- Hf6Bi2As (space group P-62m, hexagonal): PET-OMat-S (machine-learned potential) volume 22.0 Å³ per atom
- YMgAgIn (space group F-43m, cubic): r2SCAN volume 22.5 Å³ per atom
- Cr3Co7Ga6 (space group P-4m2, tetragonal): r2SCAN volume 11.8 Å³ per atom
- In2Al3PAs4 (space group Imm2, orthorhombic): WC volume 24.7 Å³ per atom
- Sn3Ge3SeS3Te2 (space group P1, triclinic), ordered, space group P1, 50% unlike pairs: PET-OMAD-S (machine-learned potential) volume 24.6 Å³ per atom
- MgPTe3 (space group R-3, rhombohedral): r²SCAN+rVV10 volume 30.0 Å³ per atom
- ScRu2B3 (space group Cmcm, orthorhombic): r2SCAN volume 10.5 Å³ per atom
- Mn3Pd5 (space group P4/mmm, tetragonal): r2SCAN volume 14.8 Å³ per atom
- BeZnPb2N4 (space group I-4, tetragonal): optPBE-vdW volume 13.7 Å³ per atom
- Au2SnTe3 (space group C2/m, monoclinic): r²SCAN+rVV10 volume 29.7 Å³ per atom
- L12 FePd3 (space group Pm-3m, cubic): OFR2 volume 14.1 Å³ per atom
- YGaF6 (space group Fm-3m): HSE06 volume 16.8 Å³ per atom
- β-lithium gallate: RPBE volume 11.6 Å³ per atom [measured: volume = 10.75 Å³/atom (diffraction)]
- CsCeCdSe3 (space group Cmcm, orthorhombic): PBE volume 34.9 Å³ per atom [measured: volume = 32.91 Å³/atom (153 K, diffraction)]
- BaCuF6 (space group R-3m, rhombohedral): r2SCAN volume 13.7 Å³ per atom
- silver hexafluoroantimonate (AgSbF6) (space group Ia-3, cubic): r2SCAN volume 14.3 Å³ per atom [measured: volume = 14.70 Å³/atom (diffraction)]
- MgAgIn (space group P-62m, hexagonal): r2SCAN volume 20.3 Å³ per atom
- Sc2S (space group P63mc, hexagonal), pressurized to 2 GPa: r2SCAN volume 20.3 Å³ per atom
- La2FeAlO6 (space group I4/m): HSE06 (remark: not the ground state) volume 11.4 Å³ per atom
- Cr2ZrTi2CO4 (space group Imm2, orthorhombic): PBEsol (remark: doubtful) volume 9.8 Å³ per atom
- IrAl8 (space group I4/mmm, tetragonal): HSE06 volume 15.4 Å³ per atom
- Ti2NbC3 (space group Pnma, orthorhombic): r2SCAN volume 10.5 Å³ per atom
- Ca5Au4Ga (space group P4/mmm, tetragonal): r2SCAN volume 23.7 Å³ per atom
- LaHgAsO (space group P4/nmm, tetragonal): r2SCAN volume 20.9 Å³ per atom
- SrCaPt2Ga (space group Imm2, orthorhombic): SevenNet-0 (machine-learned potential) volume 22.8 Å³ per atom
- NaMgSbI6 (space group P312, trigonal): SevenNet-l3i5+D3(BJ) (machine-learned potential) volume 37.3 Å³ per atom
- Ag2SnTeSe2 (space group Cmc21): r²SCAN+rVV10 volume 29.2 Å³ per atom
- Ga4CO4 (space group I-4): SevenNet-l3i5+D3(BJ) (machine-learned potential) volume 13.2 Å³ per atom
- C14 zirconium dialuminide: PET-MAD (a learned potential that was trained on r²SCAN), at its own relaxed structure and not DFT's volume 17.4 Å³ per atom
- AlSb (space group P-421m): r²SCAN+rVV10 volume 30.6 Å³ per atom [measured: AlSb (F-43m): volume = 28.86 Å³/atom (diffraction)]
- FeCo4Mn (space group P6/mmm, hexagonal), [0001] axis strained uniaxially by +1.2%: MEAM (force field) volume 11.4 Å³ per atom
- LaNiZnGa2 (space group I-4m2, tetragonal): MACE-MPA-0 (machine-learned potential) volume 19.0 Å³ per atom